Calculated properties

With an optimally tuned hybrid with spin-orbit coupling, we obtain for C7 K1 N7 Pt3 (space group C2) a computed band gap Eg of 5.35 eV.

With DFT-HSE06, we obtain for K3Rh5Te10 (space group Cm) a computed band gap Eg of 0.00 eV.

Experiment gives Ge1 S1 (orthorhombic layered alpha-Ge1 S1, Pnma) a band gap of 1.56 eV (300 K, optical absorption). With rev-vdW-DF2, we obtain for Ge1 S1 (space group P6_3mc) a computed band gap Eg of 0.87 eV.

With PBE+D3(BJ), we obtain for Al1 In2 Sb3 (space group I-4m2) (at the lattice parameters of Ga2AlSb3) a computed band gap Eg of 0.93 eV.

In the lab, Bi2 O6 Sr1 (P-31m) shows an optical gap of 2.0 eV (diffuse reflectance). With DFT-HSE06, we obtain for Bi2 O6 Sr1 (space group P6_3/mcm) a computed band gap Eg of 2.60 eV.

With DFT-PBEsol, we obtain for Ge4 Mn1 Ta1 (space group C2/m) a computed band gap Eg of 0.00 eV.

Calculations on tetragonal PbTiO3 (space group P4mm) (ε_biax = +1.6% in the (001) plane) with GW (G0W0 from PBE) yield a computed band gap Eg of 3.39 eV.

With DFT-r2SCAN, we obtain for Li5 N2 Ni1 (space group Pmmm) a computed band gap Eg of 0.00 eV.

With DFT-r2SCAN, we obtain for C4 Ca3 Li2 (space group I4/mmm) a computed band gap Eg of 0.00 eV.

In experiments on bulk AuCu3 (Pm-3m), the band gap is 0 eV (a metal, no gap). Calculations on the (111) facet of auricupride (AuCu3) (6.5 Å thick film) with DFT (LDA) yield a computed band gap Eg of 0.00 eV.

In the lab, MnF2 (P42/mnm) shows a band gap of 9.0 eV (rutile). With DFT-PBE, we obtain for rutile MnF2 (space group P4_2/mnm) a computed band gap Eg of 2.20 eV.

Calculations on ordered LiMg0.5Zn0.5N (space group R3m) with DFT-HSE06 yield a computed band gap Eg of 2.68 eV.

Experimentally, Si0.5Ge0.5 (alloy, amorphous) has an optical gap of 1.43 eV (film, hydrogenated a-Si,Ge:H, about 50 at.% Ge, magnetron sputtered, Tauc plot). With LAK, we obtain for ordered Si0.5Ge0.5 (space group P3m1) (under biaxial strain of +3.6% in the (0001) plane, other dimensions fixed) a computed band gap Eg of 0.68 eV.

Calculations on O12 Pb5 Sr2 (space group C2/m) with DFT-HSE06 yield a computed band gap Eg of 2.40 eV.

Calculations on Ca1 Li2 O4 Si1 (space group I-42m) with DFT-r2SCAN yield a computed band gap Eg of 6.22 eV.

In experiments on CdS (wurtzite, P63mc), the band gap is 2.5 eV. With DFT-PBE, we obtain for CdS (space group P63/mmc) a computed band gap Eg of 0.75 eV.